Calculated properties

LuNpO<sub>4</sub> in R-3m, rhombohedral by DFT-r2SCAN -> formation energy relative to the convex hull 33 meV/atom, cohesive energy (E<sub>coh</sub>) 6.94 eV/atom, density 10.66 g/cm^3, SOC-corrected formation energy -3.612 eV/atom
MnFe<sub>8</sub>Co<sub>3</sub>Pd<sub>4</sub> in P4mm, tetragonal by DFT-PBEsol -> average volume per atom 12.0 Å^3/atom
Y<sub>2</sub>S<sub>3</sub> (diyttrium trisulfide) in C2/m, monoclinic, (20-3) surface plane by DFT-r2SCAN -> surface energy γ 0.53 J/m²
V8WGe in R-3m, no spin by DFT-r2SCAN -> density 8.16 g/cm^3, cohesive energy (E<sub>coh</sub>) 5.06 eV/atom, electronic DOS g(E<sub>F</sub>) 0.964 per eV per atom
Mg<sub>2</sub>Ir<sub>5</sub>GeB<sub>2</sub> in P4/mbm, tetragonal, neutral missing B atom (VB), boron-rich environment by DFT-r2SCAN -> E<sub>f</sub> 1.35 eV
Li<sub>2</sub>MgSi in P-43m, cubic, electrons by r2SCAN+SOC (remark: The undoped crystal's own electrons and holes change the coefficient by 10 μV/K or more up to 10¹⁹ per cm³ at 600 K and up to 10²⁰ at 900 K, and the second set's often at heavier doping and lower temperature too. Those values, of which some even have their sign reversed, hang on the gap, and on giving electrons and holes the same relaxation time. r2SCAN usually makes a gap too narrow. HSE06 gives these bands a gap of 0.49 eV) -> Seebeck coefficient α for a doping density of 1e+18/cm³ at 900 K 81 μV K⁻¹, Seebeck coefficient α for a doping density of 1e+19/cm³ at 900 K 25 μV K⁻¹, Seebeck coefficient α for a doping density of 1e+20/cm³ at 900 K -200 μV K⁻¹, Seebeck coefficient α for a doping density of 1e+21/cm³ at 900 K -94 μV K⁻¹
KCr5Te6Se2 in C2/m by r2SCAN+rVV10 -> saturation magnetic polarisation J<sub>s</sub> 0.49 T, degree of spin polarisation at the Fermi energy 93 %
La4PtGa12 in Im-3m by DFT-r2SCAN -> bare plasma frequency ω<sub>pl</sub> 3.53 eV, r.m.s. Fermi speed 5.87 ×10⁵ m/s, interconnect figure of merit ρλ 24.8 ×10⁻¹⁶ Ω m²
Cu2CdSiTe2S2 in Fmm2, Te vacancy, in the growth that favours it most by r2SCAN with HSE06 band edges (remark: further charges may be stable) -> defect formation energy at the valence band maximum (q = 0) 1.35 eV
Sc2Zn3Al3 in Pmmm by DFT-r2SCAN (remark: metallic, and in good metals electrons carry most of the heat) -> B/G ratio 1.35, P-wave velocity V<sub>P</sub> 6.22 km/s, shear wave velocity 3.80 km/s, mean acoustic wave velocity 4.19 km/s, θ<sub>Debye</sub> 489 K, minimum lattice thermal conductivity 1.2 W/(m·K)
LiCuTe in I-4c2 by DFT-r2SCAN -> density 5.77 g/cm^3, signed distance to the hull of all other phases (positive above) 37 meV/atom, cohesive energy (E<sub>coh</sub>) 3.18 eV/atom
Yb2Pd2Cd in P4/mbm by DFT-r2SCAN -> real dielectric function ε<sub>1</sub>(633 nm) -7.4, ε″(633 nm) 16
rock-salt zirconium(III) nitride in Fm-3m, cubic by DFT-r2SCAN -> average volume per atom 12.1 Å^3/atom [observed: volume 11.99 Å³/atom (diffraction)]
Zr<sub>6</sub>TiSb<sub>2</sub> in P-62m, hexagonal by DFT-r2SCAN -> bulk modulus B<sub>0</sub> 106 GPa
T′-lanthanum copper oxide by DFT-r2SCAN -> ΔE<sub>f</sub> -2.87 eV/atom
NaBiS<sub>2</sub> (sodium bismuth disulfide) in P4<sub>1</sub>2<sub>1</sub>2, tetragonal by r2SCAN+rVV10 -> density 5.26 g/cm^3, signed distance to the hull of all other phases (positive above) 18 meV/atom, cohesive energy (E<sub>coh</sub>) 3.32 eV/atom
K<sub>4</sub>ThPu<sub>3</sub>S<sub>8</sub> in R-3m, rhombohedral by r2SCAN+rVV10 -> g(E<sub>F</sub>) 0.58 per eV per atom
Ta4RuC4 in I4/m by DFT-r2SCAN -> average volume per atom 11.9 Å^3/atom
CoPtSbO<sub>6</sub> in P-31c, trigonal by r2SCAN+U -> Sb quadrupolar coupling magnitude 99.9 MHz, frequency of the uppermost Sb NQR line 30.0 MHz, principal component of the electric field gradient at the oxygen site -10.8 ×10²¹ V/m², asymmetry parameter η of the O EFG tensor 0.53, O quadrupolar coupling magnitude 6.67 MHz, frequency of the uppermost O NQR line 1.91 MHz
Al3Cm3Si3O12N2 in C2 by DFT-HSE06 -> calculated smallest direct gap 5.24 eV, calculated band gap in the presence of spin-orbit coupling 4.75 eV
CsAlH<sub>5</sub>As<sub>3</sub>O<sub>12</sub> in Cc, monoclinic by DFT-r2SCAN -> electron DOS mass m<sub>de</sub> 0.48 m0, 300 K effective density of conduction-band states N<sub>C</sub> 8.4e+18 per cm³, energy difference between the first and second conduction bands 0.51 eV, effective mass (holes) 5.4 m0, valence-band density-of-states effective mass 10 m0, valence band effective density of states N<sub>v</sub> at 300 K 8e+20 per cm³
Fm-3m PbF2(110) on I-42d AgAlSe2(101) by r2SCAN+rVV10 with HSE06 band edges -> hole barrier from the film into the substrate -2.62 eV, electron barrier from the substrate into the film 0.492 eV
MgSnZn<sub>2</sub>O<sub>4</sub> in P2/m, monoclinic by MACE-MPA-0 (machine-learned potential) -> ΔE<sub>f</sub> -1.54 eV/atom
Pd<sub>2</sub>ZnIn in Fm-3m, cubic, neutral missing Pd atom (VPd), 32-atom supercell, referenced to the pure elements by r2SCAN+SOC -> E<sub>f</sub> 0.95 eV
LaCuSe<sub>2</sub> in P2<sub>1</sub>/c, monoclinic, electrons by r2SCAN+SOC -> Seebeck coefficient α for a doping density of 1e+18/cm³ at 600 K -526 μV K⁻¹, Seebeck coefficient α for a doping density of 1e+19/cm³ at 600 K -332 μV K⁻¹, Seebeck coefficient α for a doping density of 1e+20/cm³ at 600 K -168 μV K⁻¹, Seebeck coefficient α for a doping density of 1e+21/cm³ at 600 K -85 μV K⁻¹
La4Cu4O4Se3S in P4mm by DFT-r2SCAN (remark: signs depend on the cell's orientation) -> piezoelectric coefficient d<sub>15</sub> -2.4 pC/N, piezoelectric coefficient d<sub>31</sub> 0.0 pC/N, piezoelectric coefficient d<sub>33</sub> -0.8 pC/N
PrLuSe<sub>3</sub> in Cmcm, orthorhombic by r2SCAN+rVV10 shifted to the HSE06 gap (remark: 4f levels left out) -> calculated absorption threshold measured from the band-gap energy 1.06 eV, lowest photon energy with direct absorption coefficient α<sub>dir</sub> ≥ 10 μm⁻¹ 2.92 eV, optical absorption coefficient for vertical transitions at a wavelength of 589 nm 0.54 per μm, theoretical maximum power conversion efficiency of a 0.5 μm thick solar cell from direct absorption 9.1 %
δ-caesium lead triiodide by r2SCAN+rVV10 -> second-order elastic constant C<sub>11</sub> 21.2 GPa, second-order elastic constant C<sub>12</sub> 13.9 GPa, second-order elastic constant C<sub>13</sub> 10.9 GPa, second-order elastic constant C<sub>22</sub> 25.1 GPa, second-order elastic constant C<sub>23</sub> 10.9 GPa, second-order elastic constant C<sub>33</sub> 26.2 GPa
β-trisilicon tetranitride in P6<sub>3</sub>/m, hexagonal, Si-H pair (Si<sub>N</sub>–H<sub>i</sub>) by DFT-HSE06 -> E<sub>b</sub> (> 0 is attractive) for p-type limit, E<sub>F</sub> = E<sub>v</sub> -0.89 eV, E<sub>b</sub> (> 0 is attractive) for E<sub>F</sub> = E<sub>v</sub> + E<sub>g</sub>/2 1.55 eV, E<sub>b</sub> (> 0 is attractive) for n-type limit, E<sub>F</sub> = E<sub>c</sub> -0.07 eV, E<sub>b</sub> (> 0 is attractive) for neutral pair from neutral constituents 3.41 eV
orthorhombic silicon(IV) selenide by r2SCAN+rVV10 shifted to the HSE06 gap -> RI (long-wavelength limit) 2.28, optical dielectric constant 5.21, n(589 nm) 2.39, long-wavelength birefringence 0.257, birefringence at a wavelength of 589 nm 0.284, Abbe value 17
SrCa2Zn4 in Immm by DFT-r2SCAN -> Im ε<sub>inter</sub> at ħω = 0.5 eV 70, Im ε<sub>inter</sub> at ħω = 0.75 eV 32, Im ε<sub>inter</sub> at ħω = 1 eV 22, Im ε<sub>inter</sub> at ħω = 1.25 eV 19, Im ε<sub>inter</sub> at ħω = 1.5 eV 17, Im ε<sub>inter</sub> at ħω = 2 eV 7.6
Ba<sub>2</sub>PtAu in R3m, rhombohedral by DFT-r2SCAN -> density of electronic states g(E) within roughly 0.4 eV on either side of the Fermi level 0.654 states/eV per atom